r2SCAN predicts that NiSn (space group No. 191) has a ρ_calc of 8.64 g/cm3, a formation energy with respect to competing phases of 38 meV/atom, an E_coh of 4.13 eV atom⁻¹ and a DOS at EF of 0.61 per eV per atom. r2SCAN+U predicts that NiAlCrO4 (space group No. 91) (remark: without LO-TO splitting) has a highest optical phonon frequency at Γ of 757 cm⁻¹. r2SCAN gives CaAu11In (space group No. 12) a ρλ along the worst axis of 20.7 ×10⁻¹⁶ Ω m². HSE06 + SOC predicts that conduction electrons in RbH2PO4·H2O (space group No. 14) has a Seebeck coefficient (1e+18 cm⁻³ doping, 300 K) of -404 μV/K, a Seebeck coefficient (1e+19 cm⁻³ doping, 300 K) of -214 μV/K and a Seebeck coefficient (1e+20 cm⁻³ doping, 300 K) of -68 μV/K. r2SCAN predicts that Cu3Sn4 (space group No. 12) has a volume of 19.7 Å^3/atom. HSE06 gives MgTiW(PO4)3 (space group No. 9) a max abs(m) in W atomic spheres of 0.90 Bohr magnetons and a max abs(m) in Ti atomic spheres of 0.69 Bohr magnetons. r2SCAN+rVV10 predicts that YMo6Te8 (space group No. 148) has an orbital-resolved DOS at EF for Y 4d (eV⁻¹ per Y atom) of 0.32, an orbital-resolved DOS at EF for Mo 4d (eV⁻¹ per Mo atom) of 0.77, an orbital-resolved DOS at EF for Te 5s (eV⁻¹ per Te atom) of 0.015 and an orbital-resolved DOS at EF for Te 5p (eV⁻¹ per Te atom) of 0.36. r2SCAN gives NiPt2Ag (space group No. 166) a nearest-neighbour Ni–Pt distance of 2.59 Å and a distance between nearest silver atoms of 2.76 Å. r2SCAN predicts that C5N4 (space group No. 161) has a ΔHf of 0.75 eV atom⁻¹. r2SCAN gives TiCuAl2 (space group No. 123) an imaginary dielectric function ε2 (interband only) at 0.5 eV of 37, an imaginary dielectric function ε2 (interband only) at 0.75 eV of 34, an imaginary dielectric function ε2 (interband only) at 1 eV of 30, an imaginary dielectric function ε2 (interband only) at 1.25 eV of 28, an imaginary dielectric function ε2 (interband only) at 1.5 eV of 26 and an imaginary dielectric function ε2 (interband only) at 2 eV of 25. r2SCAN gives Au8In3Ge2 (space group No. 12) a spectral width of the hyperbolic regime of 0.00 eV and a mean ε2 over 800–2500 nm (interband only, no Drude term) of 64. r2SCAN predicts that TlP (space group No. 19) has a total magnetic moment per atom of 0.00 μB/atom. HSE06 gives GeMoO4 (space group No. 109) a calculated minimum vertical gap between the valence and conduction bands of 1.15 eV. r2SCAN gives La2MgCu3 (space group P-3m1) (remark: elastically unstable) an elastic stiffness C11 of 57.9 GPa, an elastic stiffness C12 of 73.2 GPa, an elastic stiffness C13 of 37.6 GPa, an elastic stiffness C33 of 80.8 GPa, an elastic stiffness C44 of 18.4 GPa and an elastic stiffness C14 of -9.8 GPa. As measured, Pr2CuO4 (I4/mmm) has a Debye temperature of 361 K (single crystal, calorimetric, small-mass calorimetry). r2SCAN predicts that T′-phase Pr2CuO4 has a Pugh's ratio B/G of 2.19, a longitudinal acoustic velocity of 5.82 km s⁻¹, a shear wave velocity of 3.10 km s⁻¹, a mean sound speed of 3.46 km s⁻¹, a θ_Debye of 427 K and a minimum lattice contribution to the thermal conductivity of 1.1 W m⁻¹ K⁻¹. r2SCAN gives Ti3NbIr2 (space group No. 65) an unscreened free-electron (Drude) plasma energy of 4.30 eV, a minimum unscreened plasma energy over polarizations of 3.42 eV, a first (lowest) plasmon energy of 11.46 eV, a negative of the ratio of the real to the imaginary part of the permittivity at 633 nm of 0.15, a solar absorptance of an opaque sample of 37 % and a visible light transmission (VLT) through a 10 nm film of 13 %.